According to SCAN, TiNiSi in No. 129 (constrained to the ZrNiSi lattice) (remark: doubtful: the cell isn't fully relaxed) has a calculated VBM–CBM gap of 0.00 eV.
At the r2SCAN level, Y4CoNi3 in No. 25 shows a bulk modulus B_0 of 73 GPa.
According to HSE06, Ag3VS4 in No. 215 has a calculated VBM–CBM gap of 1.76 eV.
According to M06-SX, barium carbonate in No. 40 has a calculated largest gap near E_F of 6.453 eV and a calculated ε(lowest unoccupied) − ε(highest occupied) of 6.453 eV.
According to r²SCAN+rVV10, AgSb2TeSe3 in No. 166 (remark: metallic, and in good metals electrons carry most of the heat) has a bulk-to-shear modulus ratio of 5.88, a longitudinal speed of sound of 3.37 km/s, a transverse acoustic velocity of 1.26 km/s, an average sound speed v_avg of 1.43 km/s, a Debye temperature T_D of 139 K and a lower limit of lattice thermal conductivity of 0.35 W m⁻¹ K⁻¹.
According to r2SCAN, a neutral La vacancy in LaY7O12 in I212121 (La-rich) has an energy of formation with atoms fixed at their unrelaxed positions of 14.68 eV and a net moment change of 1 Bohr magnetons.
At the HSE06 level, Na2ZnB2O5 in C2/c shows a calculated VBM–CBM gap of 5.34 eV.
At the r2SCAN level, ZnGa2SiAs4 in No. 121 shows a hull distance of 1 meV/atom, an energy of cohesion of 3.28 eV/atom and a crystallographic density D_x of 5.00 g cm⁻³.
According to r²SCAN+U, CaYMo2O6 in No. 6 has a separation of the two highest valence bands in the VBM spin channel of 0.00 eV.
At the SCAN0 level, Cu2CrS4 in No. 111 (biaxial ε_∥ = +1%, (001) plane) shows a calculated minimum direct band gap of 2.213 eV.
According to HSE06, Au on Ti's site in amorphous TiO2 (mean over sites) (remark: this method failed its lab check; a learned potential made the glass) has a Hubbard correlation energy U_eff of the center with charge -2 of -0.45 eV.
According to r²SCAN and r²SCAN+rVV10, matlockite-type barium fluoride iodide has a clamped-ion dielectric permittivity ε(∞) of 3.54, an ionic dielectric constant ε_ion of 5.17, a RI of 1.88, a Δn of 0.038, a reflectivity below the band gap of 0.093 and an electronic polarizability volume of 9.35 Å³ per formula unit.
According to PBEsol, MgLi2SiS4 in No. 121 (remark: doubtful) has an electron band mass of 0.53 m_e.
At the r2SCAN level, Ba2Pd2Pt in No. 71 shows an average net Bader charge per Ba atom of 1.21 e, an average net Bader charge per Pd atom of -0.69 e and an average net Bader charge per Pt atom of -1.03 e.
According to r2SCAN, Sr3Pd7Sb2 in P2/m has a g(E_F) of 0.36 per eV per atom.
According to r²SCAN with HSE06 band edges, Mg replacing Tb (MgTb) in terbium orthotantalate in No. 15 (remark: further charges may be stable) has a zero-phonon line for electron capture in charge state 0 of 4.81 eV, a Franck–Condon shift for electron capture at charge 0 of 1.32 eV, a mean phonon energy of the q → q − 1 electron-capture transition with q = 0 of 44 meV, a lower bound on the Huang–Rhys factor S for electron capture in charge state 0 of 29.8, a classical barrier for nonradiative electron capture in the 0 charge state of 2.30 eV and a vertical emission energy for radiative electron capture by the 0 state of 3.49 eV.
According to r2SCAN, ZrNbMoIr in No. 216 (remark: metallic, and in good metals electrons carry most of the heat) has a κ_e (Wiedemann–Franz, 300 K) of 51 W m⁻¹ K⁻¹, a bulk-to-shear modulus ratio of 2.21, a longitudinal speed of sound of 5.54 km/s, a transverse acoustic velocity of 2.94 km/s, an average sound speed v_avg of 3.29 km/s, a Debye temperature T_D of 380 K and a lower limit of lattice thermal conductivity of 0.96 W m⁻¹ K⁻¹.
According to r²SCAN with HSE06 band edges, F replacing S (FS) in Cu2ZnSiSe2S2 in No. 5 (optimal growth conditions for forming the defect) has a formation energy in the +1 charge state with the Fermi level at the valence band maximum of 0.80 eV and a formation energy in the -1 charge state with the Fermi level at the valence band maximum of 3.70 eV.
According to r²SCAN with HSE06 band edges, S replacing O (SO) in bixbyite lanthanum(III) oxide (optimal growth conditions for forming the defect) (remark: further charges may be stable) has a formation energy in the +4 charge state with the Fermi level at the valence band maximum of -3.87 eV, a formation energy in the +3 charge state with the Fermi level at the valence band maximum of -1.93 eV, a formation energy in the +2 charge state with the Fermi level at the valence band maximum of -1.50 eV, a formation energy in the +1 charge state with the Fermi level at the valence band maximum of 0.60 eV, a formation energy in the 0 charge state with the Fermi level at the valence band maximum of 1.90 eV and a formation energy in the -1 charge state with the Fermi level at the valence band maximum of 6.35 eV.
At the r²SCAN+rVV10 with HSE06 band edges level, Te vacancy in Cd4ZnTe5 in R3m (site 3a at 0 0 0.15, in the growth that favours it most) (remark: further charges may be stable) shows a formation energy in the +2 charge state with the Fermi level at the valence band maximum of 0.26 eV, a formation energy in the +1 charge state with the Fermi level at the valence band maximum of 1.65 eV, a formation energy in the 0 charge state with the Fermi level at the valence band maximum of 1.90 eV, a formation energy in the -1 charge state with the Fermi level at the valence band maximum of 3.46 eV and a formation energy in the -2 charge state with the Fermi level at the valence band maximum of 5.05 eV.
According to r2SCAN, V4SnC2Se in P-6m2 has a calculated VBM–CBM gap of 0.00 eV.
At the rVV10 level, ReMo3S7Se in P3m1 shows an E_f of -0.76 eV/atom.
At the r2SCAN level, chromium dinitride(0001) surface in No. 194 (non-spin-polarized) shows a γ_surf of 3.23 J/m².
According to r²SCAN with spin–orbit coupling, negative charge carriers (e⁻) in Mg2GaPN4 in No. 31 has a thermopower at 900 K for a doping level of 1e+18 cm⁻³ of -499 μV/K, a thermopower at 900 K for a doping level of 1e+19 cm⁻³ of -304 μV/K and a thermopower at 900 K for a doping level of 1e+20 cm⁻³ of -131 μV/K.
At the HSE06 level, FrGdW2O8 in No. 15 shows a largest unsigned sphere-projected magnetic moment among gadolinium sites of 6.89 Bohr magnetons.
At the r2SCAN level, FeRh5Pd2 in No. 139 shows a g(E_F) of 1.01 per eV per atom.
At the r2SCAN level, Sc3Cu8In in P3m1 shows a Sc-3d N(E_F) per eV per Sc atom of 0.97, a Cu-3d N(E_F) per eV per Cu atom of 0.12, an In-5s N(E_F) per eV per In atom of 0.039 and an In-5p N(E_F) per eV per In atom of 0.36.
At the r2SCAN level, Ca2Pt2In in Immm shows an absorption cross section per particle volume (C_abs/V) for a small sphere immersed in water, 400 to 700 nm of 24 μm²/μm³ and an absorption cross section per particle volume (C_abs/V) for a small sphere immersed in water, 700 to 1350 nm of 9.2 μm²/μm³.
In experiments on RuGa (Pm-3m), the volume is 13.64 Å³/atom (diffraction). At the PBE level, B2 RuGa in Pm-3m shows an average volume per atom of 13.9 Å³/atom.
At the r2SCAN level, CeMnAsO in No. 129 (evaluated at temperature T = 300 K) shows a median group velocity v_g of the heat carriers in the direction of maximum thermal conductivity of 1.8 km/s and a median relaxation time of heat-carrying phonons along the highest-κ direction of 12 ps.
According to r²SCAN+rVV10, Rb8PaO6 in No. 148 has a d_NN(Pa–O) of 2.23 Å and a d_NN(Rb–O) of 2.64 Å.
At the r2SCAN level, In2AlP3 in I-4m2 shows a 5s orbital population per In atom (occupied states) of 1.0, a mean energy of the filled indium 5s states measured from the valence band edge of -5.96 eV, a 5p orbital population per In atom (occupied states) of 1.7, a 3p orbital population per Al atom (occupied states) of 1.7, a 3p orbital population per P atom (occupied states) of 3.9 and a mean energy of the filled phosphorus 3p states measured from the valence band edge of -2.58 eV.